TiPt<sub>3</sub> (space group I4/mmm)
functional: r²SCAN
ΔH<sub>f</sub>: -0.88 eV/atom

YRh<sub>4</sub>GaSn<sub>2</sub> (space group R-3m)
functional: r²SCAN
bare intraband plasma frequency ħω_p: 4.23 eV
lowest of the three principal unscreened plasma energies: 2.84 eV
lowest-energy plasmon: 13.66 eV
Q<sub>LSP</sub> (−ε′/ε″) at 633 nm: 0.00
solar absorptance of an opaque sample: 45 %
VLT (10 nm film): 31 %

melt-quenched amorphous (Ga<sub>2</sub>O<sub>3</sub>)<sub>0.639</sub>(SnO<sub>2</sub>)<sub>0.361</sub>
functional: r²SCAN+rVV10
remark: a learned potential made the glass; this method failed its lab check; its conductivities tend to be low
harmonic (Allen-Feldman) thermal conductivity at 600 K: 0.991 W/m·K

AlN(10-10) (P6<sub>3</sub>mc)/CaMgC<sub>2</sub>O<sub>6</sub>(10-14) (R-3)
functional: r²SCAN+rVV10 with HSE06 band edges
valence band step from CaMgC<sub>2</sub>O<sub>6</sub> to AlN: 2.01 eV
conduction band step from CaMgC<sub>2</sub>O<sub>6</sub> to AlN: 0.46 eV

Rb<sub>4</sub>AgBr<sub>3</sub> (space group Cmmm)
functional: HSE
calculated smallest direct gap: 2.53 eV
calculated energy gap including spin-orbit interaction: 2.52 eV

CaCuScTe2Se (space group Cmcm)
functional: r²SCAN + spin-orbit coupling
remark: The undoped crystal's own electrons and holes change the coefficient by 10 μV/K or more up to 10¹⁸ per cm³ at 600 K and up to 10¹⁹ at 900 K, and the second set's often at heavier doping and lower temperature too. Those values hang on the gap, and on giving electrons and holes the same relaxation time. r2SCAN usually makes a gap too narrow. HSE06 gives these bands a gap of 0.84 eV
relaxation-time-normalized electrical conductivity of the undoped crystal parallel to the c axis at room temperature: 0.00019 ×10¹⁸ per Ω m s
relaxation-time-normalized electrical conductivity of the undoped crystal parallel to the c axis at 600 K: 0.030 ×10¹⁸ per Ω m s
relaxation-time-normalized electrical conductivity of the undoped crystal parallel to the c axis at 900 K: 0.20 ×10¹⁸ per Ω m s

Sc<sub>2</sub>S<sub>3</sub> (space group P-3m1)
functional: r²SCAN+D3(BJ)
unit-cell edge length a: 3.715 angstrom
unit cell dimension c: 8.945 angstrom
density: 2.890 g/cm^3
mean nearest-neighbour (NN) spacing: 2.520 angstrom
experiment: Sc2S3 (orthorhombic, Fddd): density = 2.96 g/cm³ (powder, x-ray diffraction)

AgSnO(PO4) (space group C2/c), Ag vacancy
functional: r²SCAN with HSE06 band edges
remark: further charges may be stable
ZPL of the conduction-band-to-defect transition (initial charge state 0): 1.91 eV
structural relaxation energy after a defect of charge 0 captures an electron: 0.97 eV
⟨ħω⟩ (e⁻ capture, initial q = 0): 63 meV
lower bound on the HR factor for electron capture at charge 0: 15.4
classical barrier for electron capture by multiphonon emission at a center of charge 0: 0.23 eV
E<sub>em</sub> (radiative e⁻ capture, initial charge 0): 0.94 eV

c-Na<sub>3</sub>PSe<sub>4</sub>, (111) surface plane
functional: r²SCAN
surface energy σ: 0.42 J m⁻²

MoPbO<sub>4</sub> (space group I4<sub>1</sub>md)
functional: GGA-PBEsol
remark: doubtful: the cell and its end members may not have kept one structure
PbO<sub>2</sub>–MoO<sub>2</sub> mixing energy (P42/mnm endmembers as reference): -243.5 meV/atom

SrGa<sub>2</sub>S<sub>4</sub> (space group Cccm)
functional: r²SCAN
average net Bader charge per Sr atom: 1.60 e
average net Bader charge per Ga atom: 1.32 e
average net Bader charge per S atom: -1.06 e

ZrTi<sub>5</sub>Ni<sub>6</sub> (space group Cmmm)
functional: r²SCAN
volume per atom: 13.9 Å3/atom

akimotoite (MgSiO<sub>3</sub>) (space group R-3), Si vacancy, growth conditions giving the lowest defect formation energy
functional: r²SCAN with HSE06 band edges
remark: further charges may be stable
defect formation energy of the 0 charge state for E<sub>F</sub> at the valence band edge: 7.27 eV
defect formation energy of the -3 charge state for E<sub>F</sub> at the valence band edge: 15.56 eV
defect formation energy of the -4 charge state for E<sub>F</sub> at the valence band edge: 20.64 eV

HfMnGe (space group I4/mmm)
functional: r²SCAN
density of states at the Fermi level: 0.62 per eV per atom

Nb2CTeSe (space group P3m1)
functional: r²SCAN
electron–phonon coupling constant λ: 0.31
share of the total EPC constant due to the three lowest-frequency phonon branches: 18 %
SC transition temperature (Tc): 0.00 K
superconducting critical temperature T<sub>c</sub> (anisotropic calculation): 0.00 K
phonon-enhanced Sommerfeld coefficient: 2.9 mJ/(K² mol of formula units)
spin-summed density of states at the Fermi energy: 0.19 per eV per atom

ErMn<sub>2</sub>O<sub>5</sub> (space group Pbam)
functional: HSE
remark: 4f levels left out
calculated band-gap energy: 3.06 eV

NbP(101) (I4<sub>1</sub>md)/InN(10-10) (P6<sub>3</sub>mc)
functional: r²SCAN+rVV10 with HSE06 band edges
remark: this method failed a lab check: a barrier's change between two metals on one substrate
n-type Schottky barrier: -0.88 eV
p-type Schottky barrier: 1.57 eV

HfTa2VC3 (space group R3m)
functional: PET-OMat-S (machine-learned potential)
volume per atom: 12.2 Å3/atom

amorphous In61Ga29Sn10 oxide
functional: r²SCAN+rVV10
remark: a learned potential made the glass
ε<sub>∞</sub>: 4.20
zero-frequency dielectric constant: 14.3

LiAgNpO<sub>5</sub> (space group C2/c)
functional: r²SCAN
net magnetic moment μ: 0.00 Bohr magnetons per atom

Ni5V(PO4)6 (space group R3)
functional: r²SCAN+U
bulk modulus B<sub>0</sub>: 110 GPa

Rb2Cu2TiS4 (space group P42/mcm)
functional: revTPSS
volume per atom: 22.8 Å3/atom
experiment: volume = 22.95 Å³/atom (153 K, diffraction)

Cu<sub>2</sub>NiBr<sub>8</sub> (space group P-1)
functional: r²SCAN+U+rVV10 shifted to the HSE06 gap
refractive index in the long-wavelength limit: 2.56
electronic part of the relative permittivity (ε<sub>el</sub>): 6.54
refractive index at a wavelength of 589 nm: 2.59
double refraction at long wavelengths: 1.294
589 nm birefringence: 1.488
direct absorption onset at α = 1 μm⁻¹: 1.68 eV

ScRhGa<sub>2</sub> (space group Cmcm)
functional: r²SCAN
worst-axis ρ<sub>0λ</sub>: 13.2 ×10⁻¹⁶ Ω m²